{"compound": "Nb₄InGaC₂", "space_group": "P6̄m2", "method": "PET-MAD-S 1.6 (machine-learned potential)", "mean atomic volume [Å³ per atom]": 15.2}
{"compound": "orthorhombic SiAs₂", "method": "r²SCAN+rVV10", "mean atomic volume [Å³ per atom]": 23.3, "experiment": "SiAs2 (Pa-3): volume 18.21 Å³/atom (diffraction)"}
{"compound": "C₂₂H₂₅NO₅S", "space_group": "P1", "method": "r²SCAN+rVV10", "mean atomic volume [Å³ per atom]": 9.1}
{"compound": "SrZn₂N₂", "space_group": "P3̄m1", "method": "DFT-r2SCAN", "mean atomic volume [Å³ per atom]": 13.4}
{"compound": "Ga₄AlSb₅", "space_group": "Cm", "system": "biaxially strained by -1.6% in the (112̄0) plane", "method": "DFT-r2SCAN", "mean atomic volume [Å³ per atom]": 28.3}
{"compound": "CaMnSe₂", "space_group": "R3̄m", "method": "r²SCAN+rVV10", "mean atomic volume [Å³ per atom]": 22.7}
{"compound": "Li₂MgPt₂Si₂", "space_group": "R3̄m", "method": "DFT-r2SCAN", "mean atomic volume [Å³ per atom]": 15.1}
{"compound": "ScZrRuFe", "space_group": "F-43m", "method": "DFT-r2SCAN", "mean atomic volume [Å³ per atom]": 16.1}
{"compound": "Cu₆ThO₈", "space_group": "Fm3̄m", "method": "r²SCAN+U", "mean atomic volume [Å³ per atom]": 14.0}
{"compound": "ThW₂SiC", "space_group": "Cmcm", "method": "DFT-r2SCAN", "mean atomic volume [Å³ per atom]": 16.9}
{"compound": "FeCo₃Al₂", "space_group": "P4/mmm", "system": "uniaxial [001] strain of +1%", "method": "MACE-MPA-0 (machine-learned potential)", "mean atomic volume [Å³ per atom]": 11.7}
{"compound": "C₁₃H₁₃NO₂S", "space_group": "P1̄", "method": "r²SCAN+rVV10", "mean atomic volume [Å³ per atom]": 9.6}
{"compound": "Ti2TaW3", "space_group": "P3m1", "method": "EAM (force field)", "mean atomic volume [Å³ per atom]": 16.9}
{"compound": "Ce₂Ir₃PdSi₄", "space_group": "P4̄m2", "system": "at 5 gigapascals", "method": "DFT-PBEsol", "mean atomic volume [Å³ per atom]": 16.4}
{"compound": "KPdCr₂O₈", "space_group": "P3̄", "method": "DFT-r2SCAN", "mean atomic volume [Å³ per atom]": 14.2}
{"compound": "Mg₂CdTeSe₂", "space_group": "Cmc2₁", "method": "r²SCAN+rVV10", "mean atomic volume [Å³ per atom]": 28.9}
{"compound": "UAsTe", "space_group": "P4/nmm", "method": "N12", "mean atomic volume [Å³ per atom]": 24.0, "experiment": "volume 25.36 Å³/atom (diffraction)"}
{"compound": "Lu7RhGe4O20", "space_group": "P1", "method": "DFT-r2SCAN", "mean atomic volume [Å³ per atom]": 13.1}
{"compound": "Ge2Zn2STe3", "space_group": "P4/mmm", "method": "DFT-PBEsol", "mean atomic volume [Å³ per atom]": 22.7}
{"compound": "Pb₃Bi(PO₄)₃", "space_group": "Cc", "method": "vdW-DF-cx", "mean atomic volume [Å³ per atom]": 14.7}
{"compound": "TaVPt2", "space_group": "P4/mmm", "method": "DFT-PBEsol", "mean atomic volume [Å³ per atom]": 14.8}
{"compound": "LiPtGe", "space_group": "P6₃/mmc", "method": "r²SCAN+rVV10", "mean atomic volume [Å³ per atom]": 14.6}
{"compound": "Ir₂AgCuAl₆", "space_group": "P3m1", "method": "DFT-PBEsol", "mean atomic volume [Å³ per atom]": 15.7}
{"compound": "LiGaSe₂", "space_group": "I4̄2d", "method": "N12", "mean atomic volume [Å³ per atom]": 23.1, "experiment": "LiGaSe2 (Pna21): volume 22.98 Å³/atom (diffraction)"}